r2SCAN run on SrSb [P6₃/mmc] finished: density = 4.65 g/cm3, energy above the lowest-energy combination of other phases = 20 meV/atom, cohesive energy = 3.32 eV atom⁻¹, Fermi-level density of states = 0.25 per eV per atom
PBEsol run on KZnAs [P6₃/mmc], under uniaxial strain of +0.5% in the [0001] direction finished: average strain perpendicular to the loading direction = -0.031 %
r2SCAN run on CsTaF₆ [Cmmm] (remark: without LO-TO splitting) finished: top zone-centre optical mode = 691 cm-1
r²SCAN+rVV10 run on LiMnSb [P4/nmm] finished: density = 4.58 g/cm3, cohesive energy = 3.10 eV atom⁻¹
PBEsol+DMFT at 600 K, paramagnetic run on MnTcO₃ [R3c], double counting: following, kelvin: 600 finished: DMFT gap in the paramagnetic phase = 1.6 eV, largest persistent on-site moment along one axis in the paramagnetic DMFT solution = 4.8 μ_B, largest single-axis instantaneous local moment from dynamical mean-field theory = 4.84 μ_B
MACE-MPA-0 (machine-learned potential) run on TiSiO4 [Cmmm], (010) surface, 12.5 Å film finished: surface energy per unit area = 0.68 J/m^2
r2SCAN run on wurtzite MnSe finished: volume per atom = 25.0 Å^3/atom; vs measured: volume = 24.70 Å³/atom (diffraction)
r²SCAN+rVV10 run on BaPtAs2 [Cmcm] finished: ΔEf = -0.96 eV atom⁻¹
r2SCAN run on ceria (CeO2) [Fm-3m], +1% biaxial strain in the (001) plane finished: volume per atom = 13.6 Å^3/atom; vs measured: unstrained CeO2 (Fm-3m): volume = 13.19 Å³/atom (295 K, diffraction)
VASP (HSE06 on PBE+U geometries) run on Ga₁₈In₁₈N₃₆:Ca (10 nm thick) finished: defect level above the VBM = 0.5262 eV, log10 of the Shockley–Read–Hall lifetime = -6.94 s, common logarithm of the IQE at 10 amperes per square centimeter = 1.68 %
PET-OMat-S (machine-learned potential) run on TiAl [P-6m2], m/n superlattice, m = 1, n = 1 finished: volume per atom = 16.6 Å^3/atom
r²SCAN with spin-orbit coupling, self-consistent run on Mn₄Bi₃Sb [P-6m2] finished: magnetic anisotropy energy density K calculated self-consistently with r²SCAN = 2.40 MJ/m³, MAE per magnetic atom (r2SCAN, self-consistent) = 0.708 meV